Simulation summary

formula	symmetry	case	theory	remark	result	measured
AlTaC2	R-3m	-	DFT (PBEsol)	without LO-TO splitting	highest phonon wavenumber at q = 0 (without LO–TO splitting) 745 cm-1	-
GaHRa2Si3	P3m1	-	r2SCAN meta-GGA	-	enthalpy of formation -0.34 eV atom⁻¹	-
bcc metallic lithium	-	-2.25% (111) biaxial strain	r2SCAN meta-GGA	-	volume 20.3 Å³/atom	unstrained Li (Im-3m): volume 21.61 Å³/atom (293 K, diffraction)
copper(I) perrhenate (CuReO4)	I-42m	-	r2SCAN meta-GGA	-	theoretical energy gap 0.66 eV	-
yavapaiite-type BaMoO8P2	-	-	r2SCAN+rVV10	-	shear modulus G 38 GPa; Young's modulus (Y) 97 GPa	-
CaCd	Pm-3m	on the lattice of SrCd	r2SCAN meta-GGA	-	room-temperature resistivity 16.5 μΩ-cm	-
AcSTe3	P2_1/m	-	r2SCAN+rVV10	-	ρ_calc 6.79 g/cm^3; energy of cohesion 4.07 eV atom⁻¹; Fermi-level density of states 0.212 per eV per atom	-
Ba4Fe3O10	C2/m	-	r2SCAN+U	-	max. atomic moment 3.65 μB; net magnetization 0.00 T	-
LiCo(CO3)2	R-3	-	r2SCAN+U	-	theoretical energy gap 2.93 eV	-
C2HfTi	P4/mmm	-	DFT (PBEsol)	-	lowest optical-branch frequency at the BZ center (negative for an imaginary mode) 227.7 cm-1; phonon-limited in-plane resistivity ρab at 300 K 17.78 μΩ-cm; phonon-limited resistivity along the c axis at 300 K 16.98 μΩ-cm; dimensionless electron–phonon coupling λel-ph 0.229; mean free path le of conduction electrons at 300 K 16.42 nm	-
B4C3Ni4Sc3	I4/mmm	spin-paired calculation	r2SCAN+rVV10	-	ρ_calc 5.18 g/cm^3; energy of cohesion 6.36 eV atom⁻¹; Fermi-level density of states 0.202 per eV per atom	-
O4SiSn	I-4	-	DFT-LDA	-	theoretical energy gap 3.34 eV	-